* rhombohedral ThMo2Tc3O14 (R-3m): r²SCAN+U calculated band gap 1.1 eV
* LaSiAs2P (P21): r²SCAN0 calculated band gap 1.3 eV
* Cu2ZnSnSe4 (I-42m), on the r2SCAN structure: HISS calculated band gap 1.0 eV [experiment: Cu2ZnSnSe4 (tetragonal (kesterite or stannite), I-4): band gap = 0.93 eV (300 K, spectroscopic ellipsometry)]
* tetragonal Li7O2Cl3 (I4/mmm), pressure: 6 GPa: DD-RSH-CAM calculated band gap 9.0 eV
* monoclinic RbScSeS (Pc), periodic 2/2 multilayer: PBEsol0 calculated band gap 3.3 eV
* tetragonal Ag3SbO4 (P4122): HSE calculated band gap 1.0 eV
* K2ThF6 (P-62m): HSE calculated band gap 8.9 eV
* hexagonal CsAs4O6Br (P6/mmm): HSE calculated band gap 4.3 eV
* GdGa0.5Sc0.5O3 (Pnma), random alloy: HSE calculated band gap 6.2 eV
* GaMo3N5 (Cmcm): r²SCAN calculated band gap 0.0 eV
* ScAgGa (Imm2): r²SCAN calculated band gap 0.0 eV
* orthorhombic NbRh2 (Cmmm): r²SCAN calculated band gap 0.0 eV
* orthorhombic Hf2GaSnB2 (Imm2): r²SCAN calculated band gap 0.0 eV
* monoclinic AcIn2PuTe4 (P2/m): HSE calculated band gap 0.8 eV
* monoclinic Zn(NO3)2·2H2O (P21/c): HSE calculated band gap 5.5 eV
* trigonal Pb2SnSTe2 (P3m1), biaxially strained by +1.6% in the (0001) plane: HSE calculated band gap 0.7 eV
* orthorhombic Li2GeO3 (lithium metagermanate) (Cmc21): HSE calculated band gap 5.7 eV [experiment: optical gap = 6.0 eV]
* monoclinic C12H18N6O (C2/c): HSE calculated band gap 3.9 eV
* rhombohedral Hg4ZnTe5 (R3m): HSE (remark: without spin-orbit coupling) calculated band gap 0.2 eV
* CoNi2Al4 (R-3m): r²SCAN calculated band gap 0.0 eV
* triclinic MgV2(PO4)2(OH)2 (P-1): r²SCAN+U calculated band gap 1.6 eV
* tetragonal PuPd2Si2 (I4/mmm), biaxially strained by +2.4% in the (110) plane: LDA+SOC calculated band gap 0.0 eV
* Sc2In8O11 (I4/m): HSE calculated band gap 2.5 eV
* MgCdS2 (Pm): RS-DDH calculated band gap 3.3 eV